Calculated properties

At the DFT-r2SCAN level, ZnAl2SnN4 (Pm) (+1% biaxial strain in the (001) plane) shows a d_max from Al to its first coordination shell of 2.016 Å and a strain perpendicular to the (001) plane of -0.699 %.
At the r²SCANh level, defect zinc-blende Si3P4 (remark: without LO-TO splitting) shows a highest optical phonon frequency at Γ of 525 cm⁻¹. Experiment gives Si3P4 (P-43m) a highest zone-centre phonon of 494 cm⁻¹ (nanostructure, infrared absorption).
At the r²SCAN+rVV10 level, GeSe3 (Pmn21) shows a mean atomic volume of 27.5 Å³/atom.
At the r²SCAN+rVV10 level, NaIn2AcBr6 (R3) shows a shortest Na–Br bond length of 2.91 Å, a shortest Ac–Br bond length of 3.01 Å and a shortest In–Br bond length of 3.27 Å.
According to DFT-r2SCAN, KSb(PO4)2 (R-3) (at 300 K) has a lattice thermal conductivity (κ_l) along [100] of 2.8 W/m·K, a κ_ph ∥ b of 2.8 W/m·K and a lattice thermal conductivity along the c axis of 0.77 W/m·K.
According to DFT-r2SCAN, ordered Hg0.5Zn0.5S (Pmc21) has an elastic tensor component C44 of 20.0 GPa, an elastic tensor component C55 of 19.3 GPa and an elastic tensor component C66 of 20.1 GPa.
According to r²SCAN+U+rVV10, Cs2TlVI6 (C2/m) has a Cs 5p orbital occupancy per atom of 6.0, a VBM-referenced center of mass of the occupied Cs 5p partial DOS of -7.51 eV, a Tl 6s orbital occupancy per atom of 1.9, a VBM-referenced center of mass of the occupied Tl 6s partial DOS of -3.89 eV, a Tl 6p orbital occupancy per atom of 1.1 and a V 3d orbital occupancy per atom of 3.5.
According to DFT-PBEsol, Ba3Pd2Au3 (Cmcm) (wavelength: 633, thickness: 10) has a yellowness (b*) of 1, a CIELAB chroma of 2, a flat-surface absorptance averaged over the solar spectrum of 52 %, a daylight transmittance at a film thickness of 10 nm of 38 %, a spectral width of the hyperbolic region of 0.00 eV and a polarization-dependent reflectance difference (633 nm) of 5 points.
At the r²SCAN+rVV10 level, C2H5N5 (P31) shows an average QTAIM charge of C of 0.69 e, an average QTAIM charge of H of 0.34 e and an average QTAIM charge of N of -0.62 e.
At the PBE0 level, BaSi4O9 (C2/m) shows a ΔE_f of -2.99 eV atom⁻¹.
At the DFT-r2SCAN level, MgPd4Sn3 (I4/mmm) shows a shear modulus G of 24.8 GPa, a Young's modulus of elasticity of 69.6 GPa, a ν of 0.40, a volumetric mass density of 9.52 g cm⁻³, a bulk modulus of 119 GPa and a Ranganathan–Ostoja-Starzewski anisotropy index of 0.27.
At the DFT-r2SCAN level, ZrZnSb2 (P4/mmm) shows an EFG V_zz (Zr) of -0.55 ×10²¹ V/m², an EFG asymmetry parameter η at the Zr site of 0.00, a magnitude of e²qQ/h at the Zr site of 2.33 MHz, a frequency of the uppermost Zr NQR line of 0.699 MHz, an EFG V_zz (Zn) of -6.53 ×10²¹ V/m² and an EFG asymmetry parameter η at the Zn site of 0.00.
At the DFT-r2SCAN level, Ca2N on 3C-SiC(001) shows a specific interface energy γ_i of 0.28 J/m².
According to G0W0@HSE06, Ti2VO4 (C2/m) (start: HSE06) has a bandgap from single-shot GW on top of HSE06 of 2.36 eV, a minimum direct quasiparticle gap within a single spin channel (G_0W_0, HSE06 starting point) of 2.48 eV, a spin splitting of the conduction band edge (HSE06+G0W0) of 0.00 eV and a VBM spin splitting (G0W0, HSE06 starting point) of 0.00 eV.
According to r²SCAN with HSE06 band edges, N on S's site in Mg4HgS5 (R3m) (site 3a at 0 0 0.15) (remark: further charges may be stable) has a transition level ε(0/-) measured from the VBM of 0.38 eV and a transition level ε(0/-) measured down from the CBM of 1.90 eV.
According to DFT-r2SCAN, La3Au5Zn6 (Immm) (remark: metallic, and in good metals electrons carry most of the heat) has a Pugh's ratio B/G of 3.46, a longitudinal speed of sound of 3.49 km s⁻¹, a transverse sound velocity of 1.60 km s⁻¹, a Debye velocity of 1.80 km s⁻¹, a T_D of 197 K and a κ_ph,min of 0.50 W/m·K.
At the DFT (LDA) level, Ta3Al (Cmcm) shows a ΔE_f of -0.14 eV atom⁻¹. When Ta3Al (phase not stated) is measured, the formation enthalpy is -0.0964 eV/atom (298 K, Knudsen effusion mass spectrometry).
At the r²SCAN+U level, HTB-ferric fluoride shows a VB1–VB2 splitting in the spin channel of the VBM of 0.00 eV.
At the r²SCAN with HSE06 band edges level, a hydrogen dopant on a nitrogen site (H_N) in β-trisilicon tetranitride (site 2c at 1/3 2/3 0.25) shows a transition level ε(2+/0) measured from the VBM of 2.10 eV, a transition level ε(2+/0) measured down from the CBM of 3.67 eV, a transition level ε(0/2-) measured from the VBM of 4.45 eV and a transition level ε(0/2-) measured down from the CBM of 1.32 eV.
According to DFT-r2SCAN, SrZrGe2O7 (C2) (remark: signs depend on the cell's orientation) has a Pockels tensor component r12 of -0.40 pm/V and a Pockels tensor component r22 of -0.17 pm/V.
According to DFT-r2SCAN, Ti3NbIr2 (Cmmm) has an elastic tensor component C11 of 319 GPa, an elastic tensor component C12 of 162 GPa, an elastic tensor component C13 of 141 GPa, an elastic tensor component C22 of 328 GPa, an elastic tensor component C23 of 134 GPa and an elastic tensor component C33 of 356 GPa.
At the DFT-r2SCAN level, Laves phase U2Fe3Ge shows a spectral reflectance R(λ) at 450 nm of 55 %, a spectral reflectance R(λ) at 550 nm of 57 %, a spectral reflectance R(λ) at 633 nm of 61 % and a spectral reflectance R(λ) at 650 nm of 62 %.
At the HSE06+D3(BJ) level, InSnO3 (P-31m) shows a lowest optical-branch frequency at the BZ center (negative for an imaginary mode) of 101.3 cm⁻¹.
At the DFT-r2SCAN level, ScMg4Pt15 (P4/mmm) shows a shear modulus G of 89.5 GPa, a Young's modulus of elasticity of 235 GPa, a ν of 0.31, a volumetric mass density of 16.7 g cm⁻³, a bulk modulus of 208 GPa and a Ranganathan–Ostoja-Starzewski anisotropy index of 0.46.
At the DFT-r2SCAN level, ordered Mg0.25Cd0.25Hg0.5Te (P3m1) (remark: doubtful: the gap is so narrow that the bands may be inverted) shows an orientationally averaged effective hole mass (harmonic average) of 0.093 m_e.
At the DFT-HSE06 level, SrTiGe2O7 (C2) shows an ε_inf of 3.68, a refractive index n of 1.92, a birefringence δ of 0.044, a reflectivity below the band gap of 0.099 and an α_e of 15.9 Å³ per formula unit.
According to r²SCAN+rVV10, rhenium ditelluride (P-1) has an elastic tensor component C45 of -0.4 GPa, an elastic tensor component C46 of -0.1 GPa and an elastic tensor component C56 of -0.2 GPa.
At the r²SCAN with hybrid band edges level, amorphous In2Ti2O7 on 4H-SiC (remark: a learned potential made the glass; this method failed a lab check: barrier for electrons) shows a conduction band offset (CBO, the insulator relative to the semiconductor) of -0.831 eV.
At the DFT-r2SCAN level, Ag2PO4 (P-1) shows a ΔE_f of -1.31 eV atom⁻¹.
At the DFT-r2SCAN level, CuAl2AsSe2 (I-4m2) (at 600 K) shows a wavenumber below which vibrational modes carry 50% of the heat current of 42 cm⁻¹ and a wavenumber below which vibrational modes carry 90% of the heat current of 112 cm⁻¹.
At the r²SCAN+rVV10 level, strontium tellurate (100) (P21/c) shows a surface energy per unit area of 0.74 J/m².
At the r²SCAN+rVV10 level, TlSbTe2 (R-3m) shows a theoretical E_g (direct) of 0.21 eV.